Simulation summary

Cu3Ga3Si5P8S4 (space group C2) by hybrid DFT (HSE06) -> theoretical bandgap 2.03 eV
Sr2Zn4Ge3Si (space group P-4m2) by DFT (r2SCAN) -> Zn–Ge nearest-neighbor distance 2.50 Å, Zn–Si nearest-neighbor distance 2.57 Å, Sr–Ge nearest-neighbor distance 3.30 Å
PdI2Br (space group Pmmn) by r2SCAN+rVV10 -> luminous transmittance of a 10 nm thick film 60 %, width of the energy range where the principal components of Re ε differ in sign 0.51 eV, avg. Im ε_inter for λ from 800 to 2500 nm 16
Sr2Ag3In (space group Cm) by DFT (r2SCAN) -> plasma frequency ωp 3.29 eV, Fermi-surface rms average of vF 4.16 ×10⁵ m/s, ρ0 × λ 21.1 ×10⁻¹⁶ Ω m², minimum unscreened plasma frequency 2.61 eV, ωp,max 4.18 eV, ρλ along the most favorable axis 15.0 ×10⁻¹⁶ Ω m²
willemite (Zn2SiO4) by RPBE -> cell volume per atom 13.3 Å^3/atom [experiment: volume 12.52 Å³/atom (diffraction)]
Cu3Al (100) contact on monoclinic HfO2 (10-1) by r2SCAN+rVV10 with HSE06 band edges (remark: this method failed a lab check: a barrier's change between two metals on one substrate) -> ΦBn 1.84 eV, ΦBp 3.83 eV
SnGe2N4 (space group R-3m) by a fit to the RPA's screening (on r2SCAN's bands) -> screening parameter 1.45 Å⁻¹
Ag8SeS2 (space group C2/m) by DFT (r2SCAN) -> Ag 4d contribution to N(EF) in states per eV per Ag atom 0.042, Se 4p contribution to N(EF) in states per eV per Se atom 0.38, S 3p contribution to N(EF) in states per eV per S atom 0.18
Cd5(BO3)3F (space group Cm) by DFT (r2SCAN) (remark: signs depend on the cell's orientation) -> piezo constant e31 0.56 C/m2, piezo constant e32 1.04 C/m2, piezo constant e33 0.07 C/m2, piezo constant e35 -0.13 C/m2
CoSF(110) surface (space group P2/m), outermost layer F, subsurface S by DFT (r2SCAN) -> isotropic surface stress f (tensile positive) 0.6 N/m
AuCd2GaS4 (space group I-42m), keeping the AgCd2GaS4 lattice by SCAN+rVV10 -> theoretical Eg (direct) 0.583 eV
Pu2Br3Cl (space group C2/m) by hybrid DFT (HSE06) -> theoretical direct gap Eg^dir 1.15 eV
Co2B (space group I4/mcm), Co 2p core level, reference: CoTe2, in space group 164 by DFT (r2SCAN) -> binding energy relative to the Fermi level 778.54 eV, XPS binding energy shift 0.48 eV, initial-state BE shift 0.92 eV, screening contribution to the core-level shift -0.44 eV
Ca2Fe7O11 (space group C2/m) by DFT (r2SCAN) -> heat of formation -1.92 eV per atom
lithium niobite (LiNbO2), uniaxial [11-20] strain of -2% by DFT (r2SCAN) -> lowest zone-center optical phonon frequency (negative if imaginary) 70.82 1/cm, average electronic part of the relative permittivity 8.192, n∞ (orientational average) 2.862
Ba2AgSb (space group Fm-3m), keeping the Ca2AgSb lattice by HSEsol -> theoretical bandgap 0.16 eV
TlZn2Cl5 (space group Fd-3m) by hybrid DFT (HSE06) -> theoretical bandgap 4.96 eV
Hg2GeS4 (space group I-42m) by rVV10 (remark: doubtful: it includes the strain energy of another functional's geometry) -> heat of formation -0.27 eV per atom
NbMoSi (space group P31m), Ga atom occupying a Si lattice site (9-fold site), substitution level 1/9 by BEEF-vdW -> density of states within about 0.4 eV of the Fermi energy 0.499 states/eV per atom
BaAgP3O9 (space group P212121) by DFT (r2SCAN) -> single-crystal elastic constant C11 46.7 GPa, single-crystal elastic constant C12 33.7 GPa, single-crystal elastic constant C13 30.7 GPa, single-crystal elastic constant C22 66.4 GPa, single-crystal elastic constant C23 26.3 GPa, single-crystal elastic constant C33 75.7 GPa
Sb2O3 (space group C2/m) by r2SCAN+rVV10 shifted to the HSE06 gap -> refractive index in the long-wavelength limit 2.15, optical permittivity ε_opt 4.64, n(589 nm) 2.24, double refraction at long wavelengths 0.162, double refraction for 589 nm light 0.184, Abbe no. 18 [experiment: Sb2O3 (phase not stated): refractive index 2 (powder, pigment); Sb2O3 (valentinite, Pccn): size of the birefringence 0.17 (single crystal)]
Si2ON2 (space group Cmc21) by RPBE -> G (polycrystalline average) 93.6 GPa, isotropic modulus of elasticity E 227 GPa, aggregate Poisson's ratio 0.214, single-crystal elastic constant C11 306 GPa, single-crystal elastic constant C12 82.0 GPa, single-crystal elastic constant C13 52.8 GPa [experiment: shear modulus 92 GPa (ceramic, hot-pressed), Young's modulus 220 GPa (ceramic, hot-pressed), Poisson's ratio 0.2 (polycrystal, 100% dense, ultrasonic pulse-echo overlap and resonance)]
Pt2Si (100) on a ScPd3 (100) substrate by r2SCAN+rVV10 -> work of separation (WoS) 3.48 J/m², shortest nearest-neighbour distance across the interface 2.40 Å, Φ(Pt2Si) − Φ(ScPd3) 1.19 eV
C16H18RuS2 (space group P-1) by r2SCAN+rVV10 -> theoretical direct gap Eg^dir 2.07 eV